## F₆Ge₂Zn in P-3
r2SCAN results
calculated least direct gap: 4.63 eV

## Sr2InAlSe5 in Cmc21
HSE06 results
calculated least direct gap: 2.18 eV
calculated band gap with spin-orbit coupling: 2.08 eV

## CdMgSe₂ in Cm
HSE06 results
calculated least direct gap: 2.52 eV
calculated band gap with spin-orbit coupling: 2.39 eV
calculated least direct gap with spin-orbit coupling: 2.39 eV

## NbMo2Se2S4 in R3m
HSE06 results
calculated least direct gap: 0.28 eV

## InReS3 in R3
r2SCAN+rVV10 results
calculated least direct gap: 0.57 eV

## CeCoO₈P₂ in C2/m
HSE06 results
calculated least direct gap: 1.56 eV

## As₄Ni₃Zr₃ in I-43d
HSE06 results
calculated least direct gap: 1.26 eV
calculated band gap with spin-orbit coupling: 1.08 eV

## Br₈MnPb₂Sr in P2/m
HSE06 results
calculated least direct gap: 3.87 eV
calculated band gap with spin-orbit coupling: 3.19 eV

## B₆BrO₁₀Rb₃ in R3m
HSE06 results
calculated least direct gap: 6.57 eV
calculated band gap with spin-orbit coupling: 6.41 eV
calculated least direct gap with spin-orbit coupling: 6.42 eV

## AgAsSe₂ in R-3
r2SCAN+rVV10 results
calculated least direct gap: 1.23 eV
experimental value: AgAsSe2 (rocksalt (B1), Fm-3m): band gap = 0.9 eV

## Br₆EuFr₂Li in Fm-3m
HSE06 results
calculated least direct gap: 1.43 eV

## AgO₈ScTe₂ in Cmmm
HSE06 results
calculated least direct gap: 0.88 eV
calculated band gap with spin-orbit coupling: 0.88 eV
calculated least direct gap with spin-orbit coupling: 0.88 eV

## Cu3VTeS3 in R3m
HSE06 results
calculated least direct gap: 2.02 eV

## C₈H₈BrN₃O₂S in P-1
r2SCAN+rVV10 results
calculated least direct gap: 3.09 eV

## cordierite (Al₄Mg₂O₁₈Si₅)
HSE06 results
calculated least direct gap: 6.72 eV

## AlO₆Ta₂ in Cmmm
r2SCANh results
calculated least direct gap: 1.26 eV
calculated band gap with spin-orbit coupling: 1.12 eV
density: 8.40 g/cm³
energy above competing phases: 42 meV/atom

## C₈HCsN₄O₂ in P-1
HSE06 results
calculated least direct gap: 2.46 eV
calculated band gap with spin-orbit coupling: 2.42 eV

## IrS₂ in Pnma, at the r2SCAN geometry
HISS results
calculated least direct gap: 1.37 eV
experimental value: optical gap = 0.9 eV (298 K)

## In₂STe₂ in Imm2
HSE06 results
calculated least direct gap: 1.82 eV

## Ba₃Lu₄O₉ in R32
HSE06 results
calculated least direct gap: 4.70 eV
calculated band gap with spin-orbit coupling: 4.67 eV
calculated least direct gap with spin-orbit coupling: 4.67 eV
experimental value: Ba3Lu4O9 (R3): band gap = 5.64 eV (powder, diffuse reflectance)

## RbLiAc2S4 in Cmcm
HSE06 results
calculated least direct gap: 3.11 eV
calculated band gap with spin-orbit coupling: 3.08 eV
calculated least direct gap with spin-orbit coupling: 3.11 eV

## O₆SrTeV in P312
GW (G0W0 from r2SCAN) results
calculated least direct gap: 2.24 eV
calculated band gap with spin-orbit coupling: 2.18 eV
quasiparticle weight at valence top: 0.69
quasiparticle weight at conduction bottom: 0.69

## Cl₃FrGe in R3m
r2SCAN+rVV10 results
calculated least direct gap: 2.17 eV
calculated band gap with spin-orbit coupling: 2.09 eV
calculated least direct gap with spin-orbit coupling: 2.09 eV

## AgF₈GaHg₂ in C2/m
HSE06 results
calculated least direct gap: 1.99 eV
calculated band gap with spin-orbit coupling: 1.71 eV
calculated least direct gap with spin-orbit coupling: 1.92 eV

## C₂₆H₃₈N₄NiO₄ in P-1
HSE06 results
calculated least direct gap: 3.13 eV

## Li4CrSbO6 in C2
HSE06 results
calculated least direct gap: 4.99 eV
calculated band gap with spin-orbit coupling: 4.94 eV

## Cs3NiCl7 in P4/mbm
HSE06 results
calculated least direct gap: 1.84 eV
calculated band gap with spin-orbit coupling: 1.77 eV

## Cu₃S₂Se₂V in Cmm2
HSE06 results
calculated least direct gap: 2.20 eV
density: 4.48 g/cm³
energy above competing phases: -1 meV/atom

## CaO₄Sb₂ in P4₂/mbc
HSE06 results
calculated least direct gap: 3.61 eV
calculated band gap with spin-orbit coupling: 3.58 eV
calculated least direct gap with spin-orbit coupling: 3.58 eV

## Cs2PbMnF6 in Fm-3m
r2SCAN+U results
calculated least direct gap: 4.14 eV
calculated band gap with spin-orbit coupling: 3.17 eV

## ILiO₆Pt in P-31c
HSE06 results
calculated least direct gap: 3.83 eV
calculated band gap with spin-orbit coupling: 3.75 eV
calculated least direct gap with spin-orbit coupling: 3.79 eV

## RbSbS3 in P21
HSE06 results
calculated least direct gap: 2.54 eV
calculated band gap with spin-orbit coupling: 2.44 eV
calculated least direct gap with spin-orbit coupling: 2.51 eV